BrO6P4Rb (P6/mmm); r2SCAN+rVV10; volumetric mass density: 3.39 g cm⁻³; energy above the lowest-energy combination of other phases: 135 meV/atom; cohesive energy (E_coh): 4.51 eV/atom
NaO8W4 (I4/m); r²SCAN; volumetric mass density: 10.12 g cm⁻³; energy above the lowest-energy combination of other phases: 135 meV/atom; cohesive energy (E_coh): 6.25 eV/atom; density of states at the Fermi level: 0.20 per eV per atom
CdSe2Tl2 (Ibam); HSE; calculated direct band gap: 1.47 eV
Li5Fe2O7 (P-1); r2SCAN+U; volume: 8 Å³ per atom
AlNaO4Zn2 (I-42m), wavelength: 1064; at 1064 nm, r2SCAN carried to HSE06's gap by Miller's rule; effective nonlinear coefficient d_eff at 1064 nm in the optimum phase-matching direction: 0.00 pm/V; nonlinear optical figure of merit d²/n³ for phase matching at 1064 nm: 0.00 pm²/V²; powder SHG coefficient at 1064 nm: 1.22 pm/V; largest second-harmonic d coefficient for all-parallel polarisations at a fundamental wavelength of 1064 nm: 1.67 pm/V
AgSb3SnTe3 (R3m); r2SCAN+rVV10, for the best-conducting or the mean polarisation (remark: above a zero of ε1 at 0.13 eV that is too damped to count); ħω_p of the lowest plasmon (most conductive polarisation or polarisation average): 15.58 eV
γ-MnO2 (C2/m); GGA-PBE; volume: 10 Å³ per atom [expt.: volume 9.73 Å³/atom (diffraction)]
Mn3Pb2 (Ibam); r²SCAN; volumetric mass density: 8.95 g cm⁻³; energy above the lowest-energy combination of other phases: 226 meV/atom; cohesive energy (E_coh): 2.84 eV/atom; density of states at the Fermi level: 0.61 per eV per atom
Al2Cu3Ni3 (R-3m), (11-20) facet, 4.1 Å thick; EAM (force field); E_surf: 1.4 J m⁻²
In6Pt2Rh3 (P4/mmm); GGA-PBE; magnetization M: 0.0 Bohr magnetons per atom
NiPd2Be2 (I4/mmm); GGA-PBE; volumetric mass density: 8.60 g cm⁻³; energy above the lowest-energy combination of other phases: 20 meV/atom; cohesive energy (E_coh): 4.39 eV/atom; density of states at the Fermi level: 0.34 per eV per atom
NdTiNbO6 (P21/c); r²SCAN (remark: without LO-TO splitting); highest optical phonon frequency at Γ: 862 cm⁻¹
Br2CsF2In (P4/mmm), temperature: 300; Boltzmann equation in PET-MAD, on a structure that the potential relaxed and DFT didn't; Tr(κ_L)/3 at 300 K (BTE, ML interatomic potential): 1.99 W/mK; lattice contribution to the thermal conductivity at 300 K, maximum over all directions (Boltzmann transport, machine-learnt potential): 2.44 W/mK; lattice thermal conductivity along the least conductive direction at 300 K (BTE, machine-learned potential): 1.09 W/mK; κ_ph anisotropy ratio (max/min, 300 K, MLFF + BTE): 2.24; average isotopically pure lattice thermal conductivity at 300 K (BTE, machine-learning potential): 2.00 W/mK; avg. phonon linewidth/frequency (300 K, BTE, ML potential): 3.5 %
α-ThSi2-type LaSi2; GGA-PBEsol; single-crystal elastic constant C33: 138.8 GPa; single-crystal elastic constant C44: 45.75 GPa; VRH Poisson's ratio: 0.303; polycrystalline longitudinal sound velocity: 5.192 km s⁻¹; transverse wave speed c_T in a polycrystalline solid: 2.761 km s⁻¹; elastic Debye temperature θ_D: 332.8 K [expt.: Debye temperature 252 K (ThSi2 type, polycrystal, calorimetric)]
Al2As2K2O7 (P-3m1); r2SCAN+rVV10; enthalpy of formation: -2.4 eV/atom
Cs2PbCl6 (Fm-3m), +2.4% biaxial strain in the (001) plane; HSE; calculated electronic band gap: 2.6 eV
C2V2W (Cmcm); r²SCAN; enthalpy of formation: -0.3 eV/atom
ClHf2IN2 (P21/m); r2SCAN+D4; volumetric mass density: 7.72 g cm⁻³; energy above the lowest-energy combination of other phases: 13 meV/atom
Br6Pb2Sn (C2/m); r2SCAN+rVV10; volumetric mass density: 5.89 g cm⁻³; energy above the lowest-energy combination of other phases: 15 meV/atom; cohesive energy (E_coh): 3.03 eV/atom
In2O3: In2O3 with 1 Al, 1 N and 2 H added, and 1 In removed, in charge state −1, structure 356cd3; r²SCAN; energy relative to the initial configuration: -4.45 eV
tetragonal CsO2, under biaxial strain of +3% in the (110) plane; GGA-PBEsol; volume: 23 Å³ per atom [expt.: unstrained CsO2 (I4/mmm): volume 24.55 Å³/atom (diffraction)]
MgZnSe2 (R-3m); PBE0@PBE; calculated electronic band gap: 1.9 eV
AlGaN3Sc (I4mm), under +1.5% shear between [110] and [001]; DFT-LDA; calculated E_g^dir: 0.691 eV
Te (Pm-3m); r2SCAN+rVV10; volume: 32 Å³ per atom [expt.: Te (P3121): volume 33.94 Å³/atom (diffraction)]